Calculated properties

We ran DFT (r2SCAN) on TaFe2Al5 (I4/mmm, tetragonal) and found that its ρλ along the worst axis is 41.5 ×10⁻¹⁶ Ω m².
When Lu(i) in LSO (LSO) is calculated with r²SCAN with HSE06 band edges, the zero-phonon energy for hole capture at a centre of charge +2 is 4.61 eV, the Franck–Condon relaxation energy on hole trapping by the +2 charge state is 1.00 eV, the average phonon energy for hole capture in charge state +2 is 66 meV, the Huang–Rhys factor S (lower bound, hole capture, q = +2) is 15.1 and the PL peak position for radiative hole capture by the +2 charge state is 3.61 eV.
We ran DFT (r2SCAN) on GaAlS3 (Cc, monoclinic) and found that its vibrational Helmholtz energy A_vib at 50 K is 47 meV atom⁻¹, its vibrational Helmholtz energy A_vib at 100 K is 45 meV atom⁻¹, its vibrational Helmholtz energy A_vib at 200 K is 31 meV atom⁻¹, its vibrational Helmholtz energy A_vib at 298 K is 9 meV atom⁻¹, its vibrational Helmholtz energy A_vib at 600 K is -100 meV atom⁻¹ and its vibrational Helmholtz energy A_vib at 1000 K is -302 meV atom⁻¹.
When the TiPdAl(10-10) surface (P63/mmc, hexagonal) (film 7.7 angstroms in thickness) is calculated with hybrid DFT (HSE06), the WF is 4.82 eV.
We ran DFT (r2SCAN) on BaPt4Cd (F-43m, cubic) and found that its lowest ω_opt(Γ) (< 0 if imaginary) is 60.09 cm^-1.
We ran DFT (r2SCAN) on O(F) (site 1 of 3) in CaPdF5 (C2/c, monoclinic) (dopant: O, 10%) and found that its total spin moment ms of the cell is 1 μ_B and its maximum spin magnetic moment on a single atom is 0.650 μ_B.
When the Pt3Te22(001) surface (Cm, monoclinic) is calculated with r²SCAN+rVV10, the surface formation energy is 0.22 J m⁻².
When PbBiO(AsO4) (C2/m, monoclinic) is calculated with r²SCAN shifted to the HSE06 gap, the n(0) is 2.13, the high-frequency dielectric constant is 4.52, the refractive index at 589 nm is 2.19, the birefringence Δn at long wavelengths is 0.077, the Δn(589 nm) is 0.087 and the Abbe number (νd) is 25.
We ran r²SCAN+SOC on holes in the valence band of Sb3SeS3 (P-1, triclinic) (remark: The undoped crystal's own electrons and holes change the coefficient by 10 μV/K or more up to 10²¹ per cm³ at 300 K, up to 10²¹ at 600 K and up to 10²¹ at 900 K, and the second set's often at heavier doping and lower temperature too. Those values, of which some even have their sign reversed, hang on the overlap, and on giving electrons and holes the same relaxation time. r2SCAN can close a real gap. HSE06 gives these bands no gap) and found that its S at carrier concentration 1e+18 cm⁻³ and T = 300 K is -1 μV/K, its S at carrier concentration 1e+19 cm⁻³ and T = 300 K is -1 μV/K, its S at carrier concentration 1e+20 cm⁻³ and T = 300 K is -1 μV/K and its S at carrier concentration 1e+21 cm⁻³ and T = 300 K is -5 μV/K.
We ran hybrid DFT (HSE06) on AuSbO4 (Cmmm, orthorhombic) and found that its calculated electronic band gap is 2.62 eV.
When Gd2CuO4 (gadolinium cuprate) (Cmce, orthorhombic) is calculated with DFT (r2SCAN), the minimum copper–oxygen bond distance d_min is 1.95 Å and the minimum gadolinium–oxygen bond distance d_min is 2.25 Å.
When Ti6Nb4CoPd (I4/mmm) (+1.5% biaxial strain in the (110) plane, other dimensions held) is calculated with DFT (r2SCAN), the density of electronic states g(E) within roughly 0.4 eV on either side of the Fermi level is 1.299 states/eV per atom, the strain energy is 6.903 meV atom⁻¹ and the average in-plane stress (σxx + σyy)/2 (tensile > 0) is 4.309 GPa.
We ran rVV10 on Si (silicon) (I4/mmm, tetragonal) and found that its volume per atom is 14.8 Å^3/atom. Experiment gives Si (Fd-3m) a volume of 20.02 Å³/atom (298 K, diffraction).
When a crystalline Ti3NbC4/amorphous Al2O3 stack is calculated with DFT (r2SCAN) (remark: a learned potential made the glass; this method failed its lab check), the WF_eff is 4.622 eV.
When InMnVF6 (P312) is calculated with optB86b-vdW, the maximum spin magnetic moment on a single atom is 4.530 μ_B.
We ran r²SCAN+SOC on holes in the valence band of Zr(AsO4)F (C2/m, monoclinic) (remark: The holes are so heavy that they may hop rather than move in bands, which the calculation assumes) and found that its S at carrier concentration 1e+18 cm⁻³ and T = 300 K is 793 μV/K, its S at carrier concentration 1e+19 cm⁻³ and T = 300 K is 595 μV/K, its S at carrier concentration 1e+20 cm⁻³ and T = 300 K is 396 μV/K and its S at carrier concentration 1e+21 cm⁻³ and T = 300 K is 196 μV/K.